Calculated properties

| Formula | Symmetry | System | lab value | Functional | Remark | Result |
|---|---|---|---|---|---|---|
| tetragonal ordered ZnTe0.5Se0.5 | No. 122 | - | - | PET-OMat-S (machine-learned potential) | - | isotropic shear modulus μ (Hill approximation) 23.59 GPa; modulus of elasticity (Hill average) 60.80 GPa; elastic constant C11 67.61 GPa; elastic constant C12 37.66 GPa; elastic constant C13 38.37 GPa; elastic constant C33 67.51 GPa |
| tetragonal hafnium silicate | No. 141 | - | Young's modulus 297 GPa (powder, nanoindentation) | PET-OMAD-S (machine-learned potential) | - | isotropic shear modulus μ (Hill approximation) 107.6 GPa; modulus of elasticity (Hill average) 278.0 GPa; elastic constant C11 418.2 GPa; elastic constant C12 63.48 GPa; elastic constant C13 147.3 GPa; elastic constant C33 471.8 GPa |
| rhombohedral MgV2O4 | No. 160 | - | - | PET-OMat-S (machine-learned potential) | not the ground state | isotropic shear modulus μ (Hill approximation) 55.76 GPa; modulus of elasticity (Hill average) 149.8 GPa; elastic constant C11 256.3 GPa; elastic constant C12 128.6 GPa; elastic constant C13 103.4 GPa; elastic constant C33 253.9 GPa |
| tetragonal IrCuZnSn | No. 119 | - | - | PET-OMAD-S (machine-learned potential) | - | isotropic shear modulus μ (Hill approximation) 45.66 GPa; modulus of elasticity (Hill average) 125.2 GPa; elastic constant C11 196.5 GPa; elastic constant C12 137.4 GPa; elastic constant C13 141.1 GPa; elastic constant C33 229.3 GPa |
| tetragonal lanthanum vanadate | No. 88 | I41/a symmetry prior to optimization | - | PET-OMAD-S (machine-learned potential) | - | isotropic shear modulus μ (Hill approximation) 17.80 GPa; modulus of elasticity (Hill average) 50.90 GPa; structural energy difference relative to the I41/amd form 46.90 meV/atom; Hill-averaged Poisson ratio 0.430; longitudinal sound velocity v_l (polycrystalline) 5.277 km/s; transverse acoustic velocity v_T in polycrystalline form 1.853 km/s |
| orthorhombic Mo2Nb2CN3 | No. 25 | - | - | PET-OMat-S (machine-learned potential) | - | isotropic shear modulus μ (Hill approximation) 210.9 GPa; modulus of elasticity (Hill average) 522.5 GPa; Hill-averaged Poisson ratio 0.239; longitudinal sound velocity v_l (polycrystalline) 8.560 km/s; transverse acoustic velocity v_T in polycrystalline form 5.014 km/s; θ_D from the mean sound velocity 751.5 K |
| tetragonal Sr2Ca2Bi2S | No. 139 | - | - | PET-MAD-S 1.6 (machine-learned potential) | - | isotropic shear modulus μ (Hill approximation) 26.58 GPa; modulus of elasticity (Hill average) 63.57 GPa; elastic constant C11 87.53 GPa; elastic constant C12 6.41 GPa; elastic constant C13 10.61 GPa; elastic constant C33 83.17 GPa |
| cubic MnFe3 | No. 221 | - | - | PET-OMAD-S (machine-learned potential) | - | isotropic shear modulus μ (Hill approximation) 178.9 GPa; modulus of elasticity (Hill average) 444.9 GPa; maximum zone-centre vibrational frequency of the computational cell 215.1 cm⁻¹; enthalpy of mixing ΔH_mix with respect to pure Fm-3m iron and Fm-3m manganese -29.29 meV/atom; Hill-averaged Poisson ratio 0.243; longitudinal sound velocity v_l (polycrystalline) 7.541 km/s |